formula & symmetry & case & method & remark & result & expt. \\
\hline
silver nitrate & R3c & silver-site lithium (LiAg), in equilibrium with the phases into which the crystal would decompose & r2SCAN with HSE06 band edges & - & charge-state 0 formation energy (E$_F$ at the VB maximum) 0.19 eV & - \\
B1 cesium hydride & - & - & r2SCAN+rVV10 & - & energy above the ground-state hull 6 meV atom⁻¹; cohesive energy (E$_{coh}$) 1.85 eV/atom; crystallographic density D$_x$ 3.58 g/cm3 & cohesive energy 82 kcal/mol, density 3.41 g/cm³ (cubic) \\
Pd$_7$Cu$_4$Au & P$\bar{3}$m1 & - & DFT-r2SCAN & - & CIE L* 82; CIE a* 1; colour coordinate b* 6; CIELAB chroma C* 6 & - \\
KHoBeF$_6$ & P2$_1$/m & at 300 K & DFT-r2SCAN & - & cubic-to-harmonic force ratio in percent at classical thermal displacements 19; percentage of the inverse lifetime of heat-carrying phonons due to four-phonon collisions 27; tunnelling contribution as a percentage of thermal conductivity 32 & - \\
LiSn$_2$I$_5$ & C2 & -1% uniaxial strain along [100] & DFT-r2SCAN & - & E$_{strain}$ 0.222 meV atom⁻¹; uniaxial stress (tension positive) -0.179 GPa & - \\
Cu$_3$Sn & P6$_3$/mmc & -1.2% biaxial strain in the (11-20) plane & PET-MAD-S 1.6 (machine-learned potential) & - & average volume per atom 13.9 Å^3/atom & unstrained Cu3Sn (Cmcm): volume 14.29 Å³/atom (293 K, diffraction) \\
Li$_3$AgCl$_4$ & I$\bar{4}$2m & - & DFT-r2SCAN & without LO-TO splitting & ω$_{max}$(Γ) 376 1/cm & - \\
GdBiCu$_2$O$_2$Se$_2$ & P4mm & - & DFT-r2SCAN & - & V$_{zz}$(Gd) 9.80 ×10²¹ V/m²; η$_Q$(Gd) 0.00; Gd quadrupolar coupling constant C$_Q$ (absolute value) 301 MHz; highest ν$_{NQR}$(Gd) 150 MHz; V$_{zz}$(Bi) -13.1 ×10²¹ V/m²; η$_Q$(Bi) 0.00 & - \\
Mg3BN3 & P63/mmc & electrons & HSE06 with spin–orbit coupling & - & Seebeck coefficient at 900 K and a carrier concentration of 1e+18 cm⁻³ -508 μV K⁻¹; Seebeck coefficient at 900 K and a carrier concentration of 1e+19 cm⁻³ -312 μV K⁻¹; Seebeck coefficient at 900 K and a carrier concentration of 1e+20 cm⁻³ -133 μV K⁻¹ & - \\
calcium gallate & P2$_1$/c & (100) facet, outermost layer O, subsurface Ca, from the bulk band edges & DFT-r2SCAN & - & E$_{vac}$ − E$_{CBM}$ 3.18 eV & - \\
Y2Ru3CoSi4 & P-4m2 & neutral Y interstitial, 30-atom cell & DFT-PBEsol & - & electronic density of states near the Fermi level (within about 0.4 eV) 0.475 states/eV per atom & - \\
Ti(0001) on AlF3(01−12) (rhombohedral trifluoride structure) & - & - & r2SCAN+rVV10 & - & interfacial distance 1.33 angstrom & - \\
PdNi$_2$Sn$_4$ & C2/m & (001) facet, 10.1 Å film & DFT-r2SCAN & - & electronic density of states near the Fermi level (within about 0.2 eV) 0.547 states/eV per atom & - \\
tetragonal strontium titanate & I4/mcm & (100) facet, outermost layer O, subsurface SrTiO, from the bulk band edges & DFT-HSE06 & - & E$_{vac}$ − E$_{CBM}$ 3.72 eV & SrTiO3 (Pm-3m): surface electron affinity 3.9 eV \\
Ag$_3$TaS$_4$ & P$\bar{4}$3m & sulfur interstitial (S$_{i}$), in the growth that favours it most & r2SCAN+rVV10 with HSE06 band edges & further charges may be stable & charge-state 0 formation energy (E$_F$ at the VB maximum) 1.42 eV; charge-state -1 formation energy (E$_F$ at the VB maximum) 3.75 eV; charge-state -2 formation energy (E$_F$ at the VB maximum) 6.20 eV & - \\
Li$_2$Cr$_2$O$_7$·2H$_2$O & C2/c & - & DFT-r2SCAN & - & elastic stiffness constant C$_{44}$ 12.0 GPa; elastic stiffness constant C$_{55}$ 19.2 GPa; elastic stiffness constant C$_{66}$ 12.6 GPa; elastic stiffness constant C$_{15}$ -6.9 GPa; elastic stiffness constant C$_{25}$ -2.3 GPa; elastic stiffness constant C$_{35}$ 1.9 GPa & - \\